Calculations on AuCs3F4 (space group Pm-3m, cubic) with HSE yield a calculated direct band gap of 2.59 eV.

Calculations on BrF5Pb2Sn (space group Cm, monoclinic) with HSE yield a calculated direct band gap of 3.87 eV.

With r2SCAN+rVV10, we obtain for RbPt2S3 (space group R-3m) a calculated direct band gap of 1.40 eV.

When Cs2SnGeI6 (alloy, R3m) is measured, the band gap is 1.5 eV (film, optical absorption). With HSE, we obtain for Cs2SnGeI6 (space group I4/m) a calculated direct band gap of 0.72 eV.

With HSE, we obtain for LuO2Tl (space group R-3m, rhombohedral) a calculated direct band gap of 2.15 eV.

Calculations on HfOSe (space group P4/nmm, tetragonal) with HSE yield a calculated direct band gap of 1.59 eV.

With HSE, we obtain for TiSiS4 (space group C2/m) a calculated direct band gap of 1.64 eV.

Calculations on K4PtTeSe4 (space group Pmmm) with HSE yield a calculated direct band gap of 1.63 eV.

With HSE, we obtain for N5Y3Zn3 (space group R3m, rhombohedral) a calculated direct band gap of 2.36 eV.

Calculations on TlPb2BiO4 (space group P4mm) with HSE yield a calculated direct band gap of 1.82 eV, a D_calc of 8.45 g/cc and an E_compound − E_competing phases of 34 meV/atom.

Measurements on Cl4H8N2Pd (tetragonal, P4/mmm) find a density of 2.1 g/cm³ (single crystal, flotation). Calculations on Cl4H8N2Pd (space group P422, tetragonal) with HSE06+D3 yield a calculated direct band gap of 3.27 eV, a D_calc of 2.23 g/cc and an E_compound − E_competing phases of -14 meV/atom.

With HSE, we obtain for MoO2Br2 (space group Cc) a calculated direct band gap of 2.21 eV.

Calculations on Co2Ge3S8 (space group I-4, tetragonal) with r²SCAN yield a calculated direct band gap of 0.93 eV.

Calculations on BrIrTe (space group F-43m, cubic) with HSE yield a calculated direct band gap of 1.65 eV.

With HSE, we obtain for CsBaAu3Sb2 (space group R-3m) a calculated direct band gap of 0.31 eV.

With GGA-PBE, we obtain for Cs3NaTe (space group Pnma, orthorhombic) a calculated direct band gap of 0.10 eV.

As measured, O5V2 (Pmmn) has a smallest direct gap of 2.3 eV (powder, diffuse reflectance). Calculations on O5V2 (space group Cc, monoclinic) with r²SCAN yield a calculated direct band gap of 2.10 eV.

With HSE, we obtain for N4TiZr2 (space group R-3m, rhombohedral) a calculated direct band gap of 0.69 eV.

Calculations on BiCrO12Sr3Tc3 (space group R3, rhombohedral) with r2SCAN+U yield a calculated direct band gap of 1.62 eV.

Calculations on CaPSY (space group P4/mmm, tetragonal) with HSE yield a calculated direct band gap of 0.47 eV and a D_calc of 3.48 g/cc.

Calculations on AlF6Na3 (space group Fm-3m, cubic) with r²SCAN yield a calculated direct band gap of 7.04 eV.

Calculations on F6HfPb (space group Cmme, orthorhombic) with HSE yield a calculated direct band gap of 6.71 eV.

When CCuNS (rhombohedral beta-CCuNS, R3m) is measured, the smallest direct gap is 3.84 eV (film, UV-vis absorption). With HSE, we obtain for rhombohedral β-CCuNS a calculated direct band gap of 3.79 eV.

Calculations on As4CuGaSi2 (space group P-42c, tetragonal) with HSE yield a calculated direct band gap of 1.00 eV, a D_calc of 4.80 g/cc and an E_compound − E_competing phases of 12 meV/atom.

With HSE, we obtain for CsF2N3P2 (space group P31m, trigonal) a calculated direct band gap of 6.53 eV.

Calculations on Se3Si2Te (space group C2, monoclinic) with HSE yield a calculated direct band gap of 2.79 eV.

With HSE, we obtain for AsAuO3 (space group C2/m, monoclinic) a calculated direct band gap of 0.37 eV, a bandgap calculated with spin–orbit coupling (SOC) of 0.32 eV, a D_calc of 8.30 g/cc and an E_compound − E_competing phases of 76 meV/atom.

When O3ScY (Pnma) is measured, the density is 4.931 g/cm³ (perovskite, from unit-cell volume). Calculations on perovskite O3ScY with HSE yield a calculated direct band gap of 6.37 eV, a D_calc of 4.95 g/cc and an E_compound − E_competing phases of 30 meV/atom.

Calculations on Mg3SSeTe (space group P2_1, monoclinic) with HSE yield a calculated direct band gap of 3.60 eV.

Calculations on F6PbPt (space group R-3, rhombohedral) with HSE yield a calculated direct band gap of 4.46 eV.

With HSE, we obtain for HMo2NaP4 (space group P2_1/m, monoclinic) a calculated direct band gap of 1.02 eV.

With HSE, we obtain for O3Si2Te (space group Ima2, orthorhombic) a calculated direct band gap of 4.24 eV.